Task: estimate the r²SCAN+rVV10 result for Na2AgAsSe4 (I-4, tetragonal).
Answer: nearest neighbours (As–Se) 2.34 Å, nearest neighbours (Ag–Se) 2.65 Å and nearest neighbours (Na–Se) 2.90 Å

Q: What does DFT-LDA give for AlPS2Se2 (P1, triclinic)?
A: The volume is 22.7 Å³ per atom.

Task: estimate the r²SCAN with HSE06 band edges result for C incorporated on the N sublattice (CN) in indium nitride (remark: further charges may be stable).
Answer: unpaired electrons (charge 0) 1

As measured, Mg2PN3 (Cmc21) has a volume of 10.87 Å³/atom (diffraction).
Task: estimate the HSE06 hybrid DFT result for wurtzite-derived Mg2PN3.
Answer: volume 10.7 Å³ per atom

Q: What does DFT-LDA give for potassium hydrosulfide (P2_1/m, monoclinic) (+1.2% biaxial strain in the (001) plane) (remark: doubtful: it relaxed to a cell whose proportions differ from the given one's by over 8%)?
A: The energy relative to the unstrained cell is 0.940 meV/atom and the mean in-plane stress, positive in tension is 0.594 GPa.

Q: What does PBEsol+DMFT give for gamma-vanadium dihydride (Fm-3m, cubic)?
A: The largest lasting moment of a d shell in the paramagnet is 0.352 μB and the largest instantaneous moment of a d shell is 1.918 μB.

Q: What does GGA-PBEsol give for Ni2AuCu3 (P4/mmm, tetragonal) (remark: doubtful: the average over energy may be far from the value at the Fermi level itself, and can even change the other way)?
A: The density of states within about 0.2 eV of the Fermi level is 0.694 states/eV per atom.

Q: What does r2SCAN meta-GGA give for K2BrClF8 (Immm, orthorhombic)?
A: The field gradient Vzz (K) is -0.99 ×10²¹ V/m², the field gradient's asymmetry (K) is 0.19, the quadrupole coupling size (K) is 1.44 MHz, the highest NQR line (K) is 0.726 MHz, the field gradient Vzz (Br) is -157 ×10²¹ V/m² and the field gradient's asymmetry (Br) is 0.01.

Task: estimate the r2SCAN meta-GGA result for In3AlPAs3 (R3m, rhombohedral) (-1.5% uniaxial strain along [1-100]).
Answer: energy relative to the unstrained cell 1.658 meV/atom and uniaxial stress, positive in tension -1.337 GPa

Task: estimate the r²SCAN+D4 result for laitakarite (Bi4Se3) (R-3m, rhombohedral).
Answer: contrast of the reflectance between polarisations at 1064 nm 4 points

Task: estimate the HSE06 hybrid DFT result for Cs2CeAcSe4 (P2/m, monoclinic).
Answer: calculated least direct gap 3.04 eV

Task: estimate the r²SCAN+rVV10 result for La3ScS6 (P2_1/m, monoclinic).
Answer: calculated least direct gap 1.39 eV

Task: estimate the r2SCAN meta-GGA result for MgAu2Al (P6_3/mmc, hexagonal).
Answer: quadrupole coupling size (Al) 16.2 MHz and highest NQR line (Al) 4.86 MHz

Q: What does HSE06 hybrid DFT give for RbNaBeBr4 (P2_1/m, monoclinic)?
A: The calculated least direct gap is 5.56 eV and the calculated band gap with spin-orbit coupling is 5.49 eV.

Task: estimate the GGA-PBEsol result for Ba5V4O15 (P-3m1) (on the lattice of Ba5Nb4O15).
Answer: lowest optical phonon at the zone centre (negative if imaginary) -349.7 cm⁻¹

Q: What does r2SCAN meta-GGA give for Ag2InGa6 (C2/m)?
A: The states at the Fermi level is 0.33 per eV per atom.

Q: What does r2SCAN meta-GGA give for a dilute Ge impurity in L21 Co2FeAl (remark: it replaces Al; with a chemical potential of -1.12 eV for the replaced atom)?
A: The heat of solution from its element is -0.64 eV.

Q: What does r2SCAN meta-GGA give for BaLa2VN4 (Cmcm, orthorhombic)?
A: The mean field temperature is 114 K, the Curie Weiss temperature is 114 K and the magnon bandwidth is 220 meV.

Q: What does r2SCAN meta-GGA give for κ-Zr9Mo4Co?
A: The permittivity at 633 nm (ε1) is -3.8 and the permittivity at 633 nm (ε2) is 28.

Task: estimate the r2SCAN meta-GGA result for Mg6CuAg5 (Cmmm, orthorhombic).
Answer: mean Bader charge (Mg) 1.55 e, mean Bader charge (Cu) -1.50 e and mean Bader charge (Ag) -1.56 e

Q: What does r2SCAN meta-GGA give for BaMg2(PO4)2 (R-3, rhombohedral)?
A: The volume is 12.1 Å³ per atom.

Task: estimate the r²SCAN+rVV10 with HSE06 band edges result for Rb2P3(011) with a MnPt(001) overlayer (remark: this method failed a lab check: a barrier's change between two metals on one substrate).
Answer: electron barrier 0.937 eV and hole barrier 0.420 eV

Q: What does HSE06 hybrid DFT give for Mg14CdZnO16 (P4/mmm, tetragonal)?
A: The calculated band gap is 4.56 eV.

Q: What does r²SCAN+U give for InPuSn2Br8 (P-1, triclinic)?
A: The mean Bader basin volume (In) is 32.1 Å³, the mean Bader basin volume (Pu) is 21.9 Å³, the mean Bader basin volume (Sn) is 26.4 Å³ and the mean Bader basin volume (Br) is 40.8 Å³.

As measured, Si0.5Ge0.5 (alloy, amorphous) has an optical gap of 1.45 eV (film, hydrogenated a-Si,Ge:H, about 50 at.% Ge, glow discharge, Tauc plot).
Task: estimate the HSE06 hybrid DFT result for a random substitutional alloy of Ge0.5Si0.5 (Fd-3m, cubic).
Answer: calculated band gap with spin-orbit coupling 1.00 eV, least direct gap at the points calculated 2.87 eV and calculated gap bowing 0.18 eV

Q: What does HSE06 hybrid DFT give for MgPSeS2 (C2/m)?
A: The calculated least direct gap is 3.47 eV and the calculated band gap with spin-orbit coupling is 3.43 eV.

Task: estimate the HSE06 hybrid DFT result for NaLiBeGeSe4 (I-4, tetragonal) (+1% uniaxial strain along [001]).
Answer: mean transverse strain -0.341 %

Measurements on Bi2SnS4 (hexagonal) find a band gap of 0.54 eV.
Q: What does HSE06+D3 give for Bi2SnS4 (R-3m, rhombohedral)?
A: The calculated least direct gap is 0.96 eV, the calculated band gap with spin-orbit coupling is 0.36 eV, the density is 6.45 g/cm³ and the energy above competing phases is 61 meV/atom.

Task: estimate the r2SCAN meta-GGA result for HgN4H8Cl2 (C2/m, monoclinic).
Answer: energy of formation -0.30 eV per atom

Q: What does r2SCAN meta-GGA give for La4RhIn3 (P4/mmm)?
A: The net moment is 0.03 μB per atom.

Q: What does r2SCAN meta-GGA give for F incorporated on the O sublattice (FO) in zircon (ZrSiO4) (remark: the host may rearrange around F_O(-1))?
A: The metastable transition level above valence band (0/-1) is 4.23 eV.

Q: What does r2SCAN meta-GGA give for Mg4Rh3Zn (I4/mmm, tetragonal)?
A: The bulk modulus is 110 GPa.